Computed values

Calculations on α-AgF2 (Pbca) with DFT (r2SCAN) yield a volume of 14 Å³ per atom. In the lab, it shows a volume of 13.59 Å³/atom (diffraction).
Calculations on SnAlRe (I4mm, No. 107) with SOGGA yield a volume of 16 Å³ per atom.
With DFT (r2SCAN), we obtain for Sn₄Au₂Ca₃ (C2/m, No. 12) a mean Bader charge (Ca) of 1.39 e, a mean Bader charge (Au) of -1.27 e and a mean Bader charge (Sn) of -0.40 e.
Calculations on chalcopyrite zinc silicon arsenide with Boltzmann equation in the hybrid HSE06 yield a ratio of the best direction's lattice thermal conductivity to the worst's at 300 K by the Boltzmann equation in HSE06 of 1.02, a lattice thermal conductivity in its worst direction at 300 K by the Boltzmann equation in HSE06 of 20.76 W/(m K), a mean width of the phonons, as a share of their frequency, in HSE06 at 300 K of 0.5 % and a mean lattice thermal conductivity at 300 K by the Boltzmann equation in HSE06 of 21.04 W/(m K). In the lab, it shows a thermal conductivity of 14 W/(m K) (300 K).
Calculations on Al8CuIr3 (P422) with DFT (PBEsol) yield a volume of 16 Å³ per atom.
Calculations on VMgO₃ (Cmcm, No. 63) (-3% biaxial strain in the (010) plane) with DSH yield a largest spin moment on one atom of 1.066 μB and a median energy of the optical transitions of 13.46 eV.
Calculations on AcBa₅S₆ (C2/m, No. 12) with r²SCAN+rVV10 yield a plasma frequency of 2.47 eV, a rms Fermi velocity of 5.72 ×10⁵ m/s, a resistivity times mean free path of 47.1 ×10⁻¹⁶ Ω m², a lowest plasma frequency of 2.36 eV, a highest plasma frequency of 2.65 eV and a resistivity times mean free path along best axis of 41.3 ×10⁻¹⁶ Ω m².
Calculations on IrTl₂Br₂F₄ (C2/m, No. 12) with r²SCAN+rVV10 yield a field gradient Vzz (F) of 16.5 ×10²¹ V/m² and a field gradient's asymmetry (F) of 0.45.
Calculations on Tl₆Hg₂Sb (P-62m, No. 189) with DFT (r2SCAN) yield a states at the Fermi level per eV per atom of its element (Hg 5d) of 0.009, a states at the Fermi level per eV per atom of its element (Tl 6s) of 0.040, a states at the Fermi level per eV per atom of its element (Tl 6p) of 0.28, a states at the Fermi level per eV per atom of its element (Sb 5s) of 0.015 and a states at the Fermi level per eV per atom of its element (Sb 5p) of 0.18.
Calculations on Cu₃EuPb₂Sr₂O₈ (P4/mmm, No. 123) with r²SCAN+U yield a volume of 14 Å³ per atom.
With DFT (r2SCAN), we obtain for Sc₆ON₅ (C2/m, No. 12) a bulk modulus of 210 GPa.
Calculations on Ca2Cu9Zn3 (C222) with DFT (r2SCAN) yield an interband ε2 (3 eV) of 7.8 and an interband ε2 (5 eV) of 4.8.
Calculations on the (100) surface of TiTa (P4/nmm) (4.9 Å film) with DFT (r2SCAN) yield a density of states within about 0.2 eV of the Fermi level of 1.198 states/eV per atom.
Calculations on the Cl_O defect in Cu₂Sr₄O₇ (P2₁/c, No. 14) (site 4e at 0.31 0.73 0.19, in equilibrium with the phases into which the crystal would decompose) with r²SCAN with HSE06 band edges (remark: further charges may be stable) yield a formation energy with Fermi level at valence band top (charge 0) of 1.86 eV and a formation energy with Fermi level at valence band top (charge -1) of 4.60 eV.
Calculations on electrons in PbAgPr (P6₃mc, No. 186) with hybrid DFT (HSE06) yield a Seebeck coefficient at 600 K (doping 1e+18 per cm³) of -25 μV/K, a Seebeck coefficient at 600 K (doping 1e+19 per cm³) of -25 μV/K, a Seebeck coefficient at 600 K (doping 1e+20 per cm³) of -28 μV/K and a Seebeck coefficient at 600 K (doping 1e+21 per cm³) of -34 μV/K.
With DFT (r2SCAN), we obtain for Y₂BaSe₄ (Pnma, No. 62) a volume of 29 Å³ per atom.